Computed values

cubic MgPd(100)/tetragonal Hf3Si2(100) stack by r²SCAN+rVV10 -> work of separation 4.26 J/m², shortest distance across 2.41 Å, contact potential 1.10 eV
orthorhombic antiperovskite Ca3SiO [Pnma] by GW (G0W0@r²SCAN) -> calculated least direct gap 0.84 eV, quasiparticle weight at valence top 0.70, quasiparticle weight at conduction bottom 0.71 [expt.: band gap 0.87 eV (powder, diffuse reflectance)]
Cu2CdGeTe4 [P1] by r2SCAN meta-GGA -> energy of formation -0.17 eV per atom
LiHg2PS4 [Pmn21] by r2SCAN meta-GGA -> energy above hull 70 meV/atom, cohesive energy 2.68 eV/atom, density 5.09 g/cm³, formation energy with spin-orbit coupling -0.465 eV/atom
Sm5DyN6 [C2/m] by r2SCAN meta-GGA (remark: 4f levels left out) -> calculated least direct gap 0.41 eV
tantalite-(Mn) (manganese tantalate) by r²SCAN+U -> mean electron mass 3.10 electron masses
ordered Hf0.5Zr0.5O2 [Pc], complex formed by Al replacing Zr and Ta replacing Hf, alloy in an ordered configuration by HSE06 hybrid DFT (remark: some electrons of Al_Zr–Ta_Hf(-5) may be the host's own; Al_Zr–Ta_Hf(-5) may not be converged; shallow levels aren't counted) -> lowest stable charge -5 e
Ca2Au3Zn4Sn [C222], Pd substituting for Au (8-fold site), 1 in 9 by GAM -> density of states within about 0.4 eV of the Fermi level 0.409 states/eV per atom
RhPdBi2 [P-3m1] by r2SCAN meta-GGA -> shear modulus 33.2 GPa, Young's modulus 90.5 GPa, Poisson ratio 0.36, density 11.9 g/cm³, hydrostatic bulk modulus 110 GPa, universal anisotropy index 0.46
GdYAl6 [P-6m2] by r2SCAN meta-GGA -> field gradient Vzz (Gd) 3.63 ×10²¹ V/m², field gradient's asymmetry (Gd) 0.03, quadrupole coupling size (Gd) 111 MHz, highest NQR line (Gd) 55.7 MHz, field gradient Vzz (Y) 1.74 ×10²¹ V/m², field gradient's asymmetry (Y) 0.04
6H-Ba3Cr2MoO9, for T = 300 K by r²SCAN+U -> lattice thermal conductivity (a) 6.1 W/(m K), lattice thermal conductivity (b) 6.1 W/(m K), lattice thermal conductivity (c) 7.1 W/(m K)
C6H4CsNO3 [P21/c], missing N atom by r²SCAN+rVV10 with HSE06 band edges -> zero phonon line (electron capture at charge +1) 2.62 eV, relaxation energy (electron capture at charge +1) 1.01 eV, mean phonon energy (electron capture at charge +1) 107 meV, classical barrier to nonradiative capture (electron capture at charge +1) 0.64 eV, emission peak if radiative (electron capture at charge +1) 1.61 eV, emission width at 300 K (electron capture at charge +1) 0.79 eV
PbZn3Se2STe [Cm] by mTASK -> calculated band gap 2.33 eV
Ba10CuB5N12 [I-42m] by r2SCAN meta-GGA -> volume 19.9 Å³ per atom
SrZrN2 [R-3m] by HSE06 hybrid DFT -> calculated least direct gap 1.72 eV, calculated band gap with spin-orbit coupling 1.13 eV, density 5.95 g/cm³, energy above competing phases 11 meV/atom
CaPdAs2 [Cmcm] by HSE03 -> density of states within about 0.2 eV of the Fermi level 0.300 states/eV per atom